DFT results

## HfNi2Sn (space group Fm-3m, No. 225), in the unit cell of TiNi2Sn
DFT (LDA) results
near-Fermi-level density of states (DOS, window half-width ≈ 0.2 eV): 0.463 states/eV per atom
mean Fermi speed: 4.356 10⁵ m/s
largest atomic spin magnetic moment: 0.000 μB

## NbTiCN (space group P3m1), on the lattice of NbWCN
DFT-r2SCAN results
near-Fermi-level density of states (DOS, window half-width ≈ 0.2 eV): 0.647 states/eV per atom
mean Fermi speed: 2.492 10⁵ m/s

## ZnIn2 (space group Fm-3m, No. 225), in the unit cell of AuIn2
DFT-r2SCAN results
near-Fermi-level density of states (DOS, window half-width ≈ 0.2 eV): 0.344 states/eV per atom
orientationally averaged unscreened plasma frequency: 8.528 eV
ρ × λ (directional average): 9.498 10⁻¹⁶ Ω m²

## Fe2Co3Ga (space group P4/mmm, No. 123), (1 1 0) slab, 6.0 Å thick layer
DFT-PBEsol results
remark: doubtful
near-Fermi-level density of states (DOS, window half-width ≈ 0.2 eV): 0.753 states/eV per atom

## HfZrTi2N4 (space group P4/mmm, No. 123)
DFT-r2SCAN results
near-Fermi-level density of states (DOS, window half-width ≈ 0.2 eV): 0.404 states/eV per atom

## Ti2CGe MAX phase
DFT-PBE results
near-Fermi-level density of states (DOS, window half-width ≈ 0.2 eV): 0.400 states/eV per atom

## HfWSi (space group P3m1, No. 156)
DFT-PBE results
near-Fermi-level density of states (DOS, window half-width ≈ 0.2 eV): 0.486 states/eV per atom
mean Fermi speed: 3.329 10⁵ m/s

## TiN (space group Fm-3m), on the lattice of HfN
DFT-r2SCAN results
near-Fermi-level density of states (DOS, window half-width ≈ 0.2 eV): 0.556 states/eV per atom
mean Fermi speed: 5.719 10⁵ m/s

## L12 PtCu3, uniaxial strain ∥ [001]: +2.4%, transverse dimensions constant
DFT-PBE results
near-Fermi-level density of states (DOS, window half-width ≈ 0.2 eV): 0.444 states/eV per atom
mean Fermi speed: 5.175 10⁵ m/s

## TiTaSiGe (space group Pmmn, No. 59), (1 0 0) slab, 7.2 Å thick layer
DFT-PBEsol results
near-Fermi-level density of states (DOS, window half-width ≈ 0.2 eV): 0.546 states/eV per atom

## CrB-type NbB (space group Cmcm), +3.38% shear strain between [010] and [001]
DFT-PBEsol results
near-Fermi-level density of states (DOS, window half-width ≈ 0.2 eV): 0.237 states/eV per atom
mean Fermi speed: 5.891 10⁵ m/s
orientationally averaged unscreened plasma frequency: 4.857 eV
ρ × λ (directional average): 14.03 10⁻¹⁶ Ω m²
total energy per atom referenced to zero strain: 7.946 meV per atom
σ_shear: 6.742 GPa

## TiNbO4 (space group Cmmm), (100) surface, 13.4 Å film
DFT-r2SCAN results
near-Fermi-level density of states (DOS, window half-width ≈ 0.2 eV): 0.455 states/eV per atom

## rock salt YSe
DFT-r2SCAN results
near-Fermi-level density of states (DOS, window half-width ≈ 0.2 eV): 0.489 states/eV per atom
mean Fermi speed: 8.609 10⁵ m/s

## rutile MoO2
DFT (LDA) results
near-Fermi-level density of states (DOS, window half-width ≈ 0.2 eV): 0.948 states/eV per atom
spin polarization near E_F: 31.54 %
largest atomic spin magnetic moment: 1.077 μB

## MoSi3C4 (space group P3m1, No. 156)
PW91 results
near-Fermi-level density of states (DOS, window half-width ≈ 0.2 eV): 0.172 states/eV per atom

## NbW2Mo3 (space group Amm2), (010) surface, 4.5 Å film
DFT-PBE results
near-Fermi-level density of states (DOS, window half-width ≈ 0.2 eV): 1.183 states/eV per atom

## AgAl (space group P-3m1)
DFT-PBE results
remark: doubtful
near-Fermi-level density of states (DOS, window half-width ≈ 0.2 eV): 0.254 states/eV per atom

## Ni3CdN (space group Pm-3m, No. 221), biaxially strained by +3% in the (001) plane, cell otherwise fixed
AM05 results
near-Fermi-level density of states (DOS, window half-width ≈ 0.2 eV): 0.713 states/eV per atom
total energy per atom referenced to zero strain: 26.59 meV per atom
mean biaxial stress (tension positive): 11.98 GPa

## In2BAs3 (space group I-4m2)
DFT-PBE results
remark: doubtful
near-Fermi-level density of states (DOS, window half-width ≈ 0.2 eV): 0.062 states/eV per atom

## ε-TiH2 (space group I4/mmm)
DFT-PBEsol results
near-Fermi-level density of states (DOS, window half-width ≈ 0.2 eV): 0.377 states/eV per atom
mean Fermi speed: 2.466 10⁵ m/s

## CuAl6 (space group R-3, No. 148), in the unit cell of AgAl6
DFT-r2SCAN results
near-Fermi-level density of states (DOS, window half-width ≈ 0.2 eV): 0.367 states/eV per atom

## fluorite-type CoSi2 (space group Fm-3m, No. 225), under an applied pressure of 15 GPa
vdW-DF-cx results
near-Fermi-level density of states (DOS, window half-width ≈ 0.2 eV): 0.321 states/eV per atom
mean Fermi speed: 7.801 10⁵ m/s

## Mo3Ag (space group Pm-3m, No. 221), in the unit cell of Mo3Ni
WC results
near-Fermi-level density of states (DOS, window half-width ≈ 0.2 eV): 0.549 states/eV per atom
mean Fermi speed: 6.951 10⁵ m/s

## CaPt5 (space group P6/mmm, No. 191)
DFT-r2SCAN results
near-Fermi-level density of states (DOS, window half-width ≈ 0.2 eV): 0.549 states/eV per atom
orientationally averaged unscreened plasma frequency: 5.091 eV
unscreened plasma energy in the basal plane: 4.703 eV
c-axis Drude plasma frequency: 5.790 eV
ρ × λ (directional average): 11.96 10⁻¹⁶ Ω m²
product of resistivity and electron mean free path in the ab plane: 14.84 10⁻¹⁶ Ω m²

## Li2PbNBi (space group P4mm, No. 99)
vdW-DF-cx results
near-Fermi-level density of states (DOS, window half-width ≈ 0.2 eV): 0.119 states/eV per atom

## MoP (space group P-6m2, No. 187), +3% equibiaxial strain in (10-10)
DFT-r2SCAN results
near-Fermi-level density of states (DOS, window half-width ≈ 0.2 eV): 0.383 states/eV per atom
mean Fermi speed: 6.223 10⁵ m/s
orientationally averaged unscreened plasma frequency: 5.340 eV
ρ × λ (directional average): 11.76 10⁻¹⁶ Ω m²
total energy per atom referenced to zero strain: 36.87 meV per atom
mean biaxial stress (tension positive): 13.15 GPa

## gamma′-TaCo3, ε_[001] = -1%, uniaxial
revPBE results
near-Fermi-level density of states (DOS, window half-width ≈ 0.2 eV): 0.910 states/eV per atom
mean Fermi speed: 2.631 10⁵ m/s

## γ-TiAl (space group P4/mmm), -2.4% uniaxial strain along [110]
DFT-PBEsol results
near-Fermi-level density of states (DOS, window half-width ≈ 0.2 eV): 0.911 states/eV per atom
mean Fermi speed: 3.723 10⁵ m/s
orientationally averaged unscreened plasma frequency: 5.082 eV
ρ × λ (directional average): 8.260 10⁻¹⁶ Ω m²
total energy per atom referenced to zero strain: 2.662 meV per atom
longitudinal stress in uniaxial tension (+) or compression (−): -2.175 GPa

## LuPO3 (space group R-3c, No. 167), in the unit cell of LuBO3
DFT-PBEsol results
near-Fermi-level density of states (DOS, window half-width ≈ 0.2 eV): 0.655 states/eV per atom

## VPd2 (space group Immm, No. 71)
optB88-vdW results
near-Fermi-level density of states (DOS, window half-width ≈ 0.2 eV): 0.880 states/eV per atom
mean Fermi speed: 3.836 10⁵ m/s

## LiPt5 (space group P6/mmm, No. 191)
DFT-PBEsol results
near-Fermi-level density of states (DOS, window half-width ≈ 0.2 eV): 0.674 states/eV per atom
arithmetic mean of the Voigt and Reuss shear moduli: 77.81 GPa
Young's modulus (Voigt–Reuss–Hill average): 204.9 GPa
elastic tensor component C11: 260.1 GPa
elastic tensor component C12: 121.2 GPa
elastic tensor component C13: 133.8 GPa

## C54 TiSi2 (space group Fddd, No. 70)
DFT-PBEsol results
near-Fermi-level density of states (DOS, window half-width ≈ 0.2 eV): 0.367 states/eV per atom
arithmetic mean of the Voigt and Reuss shear moduli: 120.4 GPa
Young's modulus (Voigt–Reuss–Hill average): 286.1 GPa
ν_H: 0.189
speed of sound (longitudinal, polycrystalline): 8.667 km/s
polycrystalline transverse sound velocity: 5.369 km/s
experiment: shear modulus = 115 GPa, Young's modulus = 258.9 GPa (293 K), Poisson's ratio = 0.24, longitudinal speed of sound = 8.629 km/s (single crystal, Hill average of Nakamura's measured single-crystal elastic constants), transverse speed of sound = 5.34 km/s (at room temperature, from the elastic constants, on a single crystal)